First-principles data

LiWO3(OH)·H2O (space group #7) / r²SCAN+rVV10 / magnetic moment: 0.00 μB per atom
perite (PbBiO2Cl) / HSE06 / theoretical least direct gap: 3.09 eV; vs observed: optical gap = 2.45 eV (at an unstated temperature, by diffuse reflectance, on a powder)
zinc oxide ZnO, uniaxial [0001] strain of +2% / GLLB-SC / theoretical smallest direct gap: 2.261 eV; vs observed: unstrained ZnO (P63mc): band gap = 3.37 eV (powder, 10 K, photoluminescence)
AlBN2 (space group #160) / GGA-PBE / theoretical band gap: 3.18 eV